DFT results

trigonal Sc3Ir2 (No. 164) by DFT-r2SCAN → computed band gap with spin-orbit coupling 0.00 eV
tetragonal Cs2NaLiSe2 (No. 115) by DFT-r2SCAN → static dielectric constant 10.2
orthorhombic WRuRhIr (No. 47) by DFT-r2SCAN → field gradient Vzz (W) 2.39 ×10²¹ V/m², field gradient Vzz (Ru) -2.02 ×10²¹ V/m², field gradient's asymmetry (Ru) 0.87, quadrupole coupling size (Ru) 22.4 MHz, highest NQR line (Ru) 6.06 MHz
orthorhombic SrCdAlF7 (No. 62) by DFT-r2SCAN → net magnetic moment 0.00 μB/atom
monoclinic LaZnAl (No. 12) by DFT-r2SCAN → bulk modulus 56 GPa
monoclinic Cu2Al2TeSe3 (No. 5) by DFT-r2SCAN → net magnetic moment 0.00 μB/atom
B2 ScAg (No. 221) by BEEF-vdW, with its ensemble's spread → formation energy -0.24 eV/atom; vs lab value: formation enthalpy = -52.5 kJ/mol
hexagonal Ba4Nb2O9 (No. 176), electron transport by HSE06+SOC → highest power factor over relaxation time (300 K) 13 ×10¹⁰ W/(m K² s), highest power factor over relaxation time (600 K) 22 ×10¹⁰ W/(m K² s), highest power factor over relaxation time (900 K) 25 ×10¹⁰ W/(m K² s)
Li2Ca2Br3Cl3 (P1) by SevenNet-0 (machine-learned potential) → formation energy -2.08 eV/atom
monoclinic potassium tetrabromozincate (K2ZnBr4) (No. 11), p-type conduction by r²SCAN+SOC → highest power factor over relaxation time (300 K) 10 ×10¹⁰ W/(m K² s), highest power factor over relaxation time (600 K) 22 ×10¹⁰ W/(m K² s), highest power factor over relaxation time (900 K) 26 ×10¹⁰ W/(m K² s)
monoclinic Y6ZnSe2S3 (No. 12) by DFT-r2SCAN → elastic constant (C44) 68.8 GPa, elastic constant (C55) 68.4 GPa, elastic constant (C66) 50.8 GPa, elastic constant (C15) -21.2 GPa, elastic constant (C25) 21.6 GPa, elastic constant (C35) 0.2 GPa
rhombohedral NaGdPo2 (No. 166) by r²SCAN+rVV10 → field gradient Vzz (Na) -0.044 ×10²¹ V/m², field gradient's asymmetry (Na) 0.02, quadrupole coupling size (Na) 0.111 MHz, highest NQR line (Na) 0.055 MHz, field gradient Vzz (Gd) -0.38 ×10²¹ V/m², field gradient's asymmetry (Gd) 0.17
triclinic C4H6CdClN2O4P (No. 2) by r²SCAN+rVV10 → mean Bader basin volume (Cd) 15.5 Å³, mean Bader basin volume (C) 9.2 Å³, mean Bader basin volume (P) 3.4 Å³, mean Bader basin volume (O) 18.0 Å³, mean Bader basin volume (N) 13.9 Å³, mean Bader basin volume (H) 3.3 Å³
half-Heusler copper manganese antimonide by DFT-r2SCAN → highest mode slope 4.6 cm-1/GPa, highest mode Gruneisen parameter 2.02, least Gruneisen parameter of modes from 50 cm-1 2.02, bulk modulus 84 GPa; vs lab value: bulk modulus = 58.2 GPa (powder, synchrotron XRD in a diamond anvil cell)
hexagonal BeO (0001)A on a hexagonal LiO (0001) substrate by r²SCAN+rVV10 with HSE06 band edges → valence offset (film less substrate) -1.87 eV, conduction offset (film less substrate) 3.36 eV
orthorhombic Zr3SnN (No. 63) by r²SCAN+SOC → density of states within about 0.4 eV of the Fermi level 0.467 states/eV per atom